Laboratory data

| formula | unit cell volume [Å³], lab-measured |
|---|---|
| Ba2MgOsO6 (Fm-3m, 40 atoms per cell, powder, 295 K, X-ray diffraction) | 526.7 |
| AuGa2 (fluorite type (C1), Fm-3m, 12 atoms per cell) | 223.6 |
| C8H7Br3N2O3 (P-1, Z = 2, 273 K, diffraction) | 610.6 |
| Tl5Cu14Se10 (C2/m, 58 atoms per cell, 293 K, diffraction) | 1166 |
| C8H12MnN2O2S2 (P-1, Z = 1, 298 K, diffraction) | 331.6 |
| SrPd2Sb2 (CaBe2Ge2 type, P4/nmm, 10 atoms per cell, polycrystal, 298 K, 1.9 K superconducting phase (HSP), powder XRD) | 229.4 |
| AuGa2 (C1, Fm-3m, Z = 4) | 224.3 |
| Ag3AsS3 (R3c, hexagonal axes, 42 atoms per cell, 298 K) | 877.8 |
| ZnGa2O4 (spinel, Fd-3m, 56 atoms per cell, single crystal) | 578.3 |
| SiC (15R, R3m, Z = 15, hexagonal axes) | 308.3 |
| Nb5GaSn2 (I4/mcm, 32 atoms per cell, diffraction) | 580.2 |
| Cs2NaCrF6 (R-3m, hexagonal axes, Z = 6, diffraction) | 1013 |
| PbTiO3 (tetragonal perovskite, P4mm, 5 atoms per cell, 298 K, X-ray powder diffraction) | 63 |
| Yb2V2O7 (cubic, Fd-3m, 88 atoms per cell) | 980.5 |
| MgZn2 (hexagonal, P63/mmc, 12 atoms per cell, disc precipitate in Mg alloy) | 198.6 |
| CuSe2 (pyrite, Pa-3, Z = 4, synthesized under high pressure) | 229.6 |
| YH2 (Fm-3m, Z = 4, powder, minor phase in hydrogen-cycled Mg-Ni-Cu-Y alloy, XRD full-pattern fit) | 140.9 |
| NbBiO4 (P-1, 24 atoms per cell, diffraction) | 325.3 |
| HoB2 (P6/mmm, 3 atoms per cell, diffraction) | 35.55 |
| NbP (β, I41md, Z = 4) | 127.3 |
| Dy (hcp, P63/mmc, 2 atoms per cell, 300 K) | 63.26 |
| YB6 (CaB6 type, Pm-3m, 7 atoms per cell, polycrystal, Y-rich phase boundary) | 68.91 |
| CsTbS2 (R-3m, hexagonal axes, Z = 3) | 349.8 |
| C7H5N2O2 (P-1, Z = 2, 298 K, diffraction) | 337.1 |